Computed values

La2CuSi (space group Pmmm, No. 47) by DFT-PBEsol (remark: doubtful) => average band velocity magnitude at E_F 3.282 10⁵ m/s
TiAu (space group Pm-3m, No. 221), at the lattice parameters of WAu by DFT-r2SCAN => average band velocity magnitude at E_F 3.650 10⁵ m/s, degree of spin polarisation around E_F 21.12 %, maximum spin magnetic moment on a single atom 0.807 μB [observed: unstrained TiAu (orthorhombic Pmma): ordered moment 0.15 μB (for Ti, neutron diffraction)]
Ba2ZnCu (space group P4/mmm, No. 123), at the lattice parameters of Ba2AuCu by DFT-HSE06 (remark: doubtful) => average band velocity magnitude at E_F 4.350 10⁵ m/s
MoAu (space group Cmme, No. 67), at the lattice parameters of NbAu by vdW-DF3-opt1 => average band velocity magnitude at E_F 4.615 10⁵ m/s
Y2CuIn (space group P4/mmm) by DFT-r2SCAN (remark: doubtful) => average band velocity magnitude at E_F 3.844 10⁵ m/s
Ni3Fe (space group I4/mmm, No. 139), at the lattice parameters of Ni3Al by optB86b-vdW => average band velocity magnitude at E_F 2.344 10⁵ m/s, degree of spin polarisation around E_F -67.65 %, maximum spin magnetic moment on a single atom 2.793 μB [observed: unstrained Ni3Fe (Cu3Au type (L1_2), Pm-3m): ordered moment 2.97 μB (for Fe, 298 K, neutron diffraction and magnetization)]